Crystal; Space group; Case; lab value; Theory; Calculated band gap [eV]
Ca4Bi2O; I4/mmm; -; -; HSE06; 1.51
NaCl-type NdN; -; structure relaxed at the r²SCAN level; -; PBEsol with Hubbard-I f levels; 0.00
ZnC4H4Se3S; P1; -; -; DD-PBE0; 3.53
CS2; Pnma; -; -; r2SCAN0; 5.06
Ca3Zn3S4Te2; P3m1; -; -; TPSS; 0.34
ScSeF; C2/m; on the lattice of InSeF; -; DD-RSH-CAM; 3.96
C24H16Au2N8Pt; P-1; -; -; HSE06; 2.59
HfThCl8; I-4m2; -; -; r²SCAN; 3.76
Cs2U2O7; C2/m; (001)-plane biaxial strain: +1.5%; -; B3PW91; 3.75
BaH2; Fm-3m; -; -; HSE06; 2.27
α-BaCu2Se2; -; -; band gap = 1.63 eV (diffuse reflectance); HSE06; 1.69
C14H16N2O2; C2/c; -; -; r2SCAN+rVV10; 3.78
Tl3Ba2US6; C2/m; -; -; HSE06; 2.35
ZrAuCu4; F-43m; +1.6% biaxial strain in the (111) plane; -; AM05; 0.00
Rh5NiAl6; Immm; -; -; LDA (VWN); 0.00
C3S8; P-1; under 2 GPa pressure; -; HISS; 2.27
La2Sb; I4/mmm; -; band gap = 0 eV (a metal, no gap); r2SCAN+rVV10; 0.00
Tl2WO6; P2/c; -; -; r²SCAN; 1.46
weberite-type La3NbO7; Pnma; (100)-plane biaxial strain: -2.4%; unstrained La3NbO7 (phase not stated): band gap = 3.9 eV (powder); r²SCAN; 3.36
Sc6WO12; R-3; under 4.5 GPa pressure; -; M11; 10.18
LaScSe2; R-3m; -; -; HSE06; 0.00
Co2NbGe2; I4/mmm; -; -; GGA-PBEsol; 0.00
Au6Sn5; C2/c; +1.5% biaxial strain in the (001) plane, other dimensions held; -; HSE06; 0.00
CdZn4S4Se; Imm2; -; -; r²SCAN; 2.05
Hg3S2Se; Cc; -; -; GGA-PBEsol; 0.00
Na2Cr2TaSe6; C2/m; -; -; HSE06; 0.80
NaHP2O6; C2/c; -; -; HSE06; 7.35
LaAgMgAl4; P4/mmm; at the lattice parameters of LaAgMgIn4; -; HSE12s; 0.00
Ni8RuRh2; C2/m; -; -; r²SCAN; 0.00
Hf2ZrCoCu2Al3(010) surface; Amm2; 16.7 Å thick; -; HSE06; 0.00
Sr2TeI2; P-3m1; (0001)-plane biaxial strain: -1%; -; B1WC; 3.54
MnAl; Pm-3m; -; -; HSE06; 0.00